DFT results

| crystal | space group | case | theory | remark | linear specific heat coefficient γ [mJ/(mol K²)] | experiment |
|---|---|---|---|---|---|---|
| Fe9Al2Zn | P-3m1 | - | PBEsol+DMFT | - | 286.6 | - |
| LaNiSb2 | P4/nmm | +0.5% biaxial strain in the (110) plane | PBEsol+DMFT | - | 7.032 | - |
| MoTaS4 | P-6m2 | -1.5% uniaxial strain along [0001], other dimensions held | PBEsol+DMFT | - | 5.916 | - |
| W3VCN | Imm2 | -3% biaxial strain in the (010) plane | PBEsol+DMFT | - | 5.652 | - |
| YNbGa | P4/nmm | - | PBEsol+DMFT | - | 4.725 | - |
| Hf2FeIn | P4/mmm | - | PBEsol+DMFT | - | 18.192 | - |
| Ti2NbCu6Al3 | P4/mmm | -0.5% biaxial strain in the (001) plane | PBEsol+DMFT | - | 29.02 | - |
| FeCo4Sn5 | P4/mmm | on the lattice of FeCo4Al5 | PBEsol+DMFT | - | 17.91 | - |
| NbS2 | Cm | - | PBEsol+DMFT | - | 7.464 | NbS2 (phase not stated): Sommerfeld coefficient 10.71 mJ/(mol K²) |
| TiVO4 | Pmma | - | PBEsol+DMFT | - | 103.50 | - |
| Pd3Se2 | R32 | - | PBEsol+DMFT | - | 5.105 | - |
| Ca2Co3Cd | R-3m | - | PBEsol+DMFT | - | 107.22 | - |
| Hf3RhCo2 | Cmmm | (010) face, 13.4 Å film | PBEsol+DMFT | - | 19.344 | - |
| Cu3Au-type Ni3Sn | - | - | PBEsol+DMFT | - | 9.140 | Ni3Sn (P63/mmc): Sommerfeld coefficient 9 mJ/(mol K²) (from the heat capacity, on a polycrystal) |
| BaIrRh2In4 | R-3m | +3% biaxial strain in the (11-20) plane | PBEsol+DMFT | - | 11.432 | - |
| Ti4CrN4 | I4/m | - | PBEsol+DMFT | - | 14.355 | - |
| Co3CuIn4 | P3m1 | - | PBEsol+DMFT | - | 164.48 | - |
| Sr2Fe2CP2 | C2/m | - | PBEsol+DMFT | - | 13.062 | - |
| LaCoRh | Imma | - | PBEsol+DMFT | not the ground state | 21.567 | - |
| Fe2C | I4/mcm | at 4 GPa | PBEsol+DMFT | - | 33.18 | - |
| TaFe | Pm-3m | (110) face, 6.4 Å film | PBEsol+DMFT | - | 5.332 | - |
| Pt3Ni2Au | P4/mmm | (110) surface, 5.8 Å film | PBEsol+DMFT | - | 60.00 | - |
| L10 VRh | - | - | PBEsol+DMFT | - | 7.272 | - |
| TaNiCo4 | F-43m | - | PBEsol+DMFT | - | 64.92 | - |
| FeSn | Cmmm | - | PBEsol+DMFT | - | 64.96 | - |
| RuCo3Cu | R3m | - | PBEsol+DMFT | - | 39.700 | - |
| RbMoTeO6 | P312 | - | PBEsol+DMFT | - | 7.497 | - |
| LuNiZn4 | F-43m | on the lattice of LuRuZn4 | PBEsol+DMFT | - | 9.570 | - |
| LaFeSn3 | I4mm | - | PBEsol+DMFT | - | 7.860 | - |
| Co6Zn3SiGe2 | Cmmm | - | PBEsol+DMFT | - | 23.74 | - |
| SrFeCoSi2 | I-4m2 | - | PBEsol+DMFT | - | 9.130 | - |
| CoPdN3 | R3c | - | PBEsol+DMFT | - | 5.650 | - |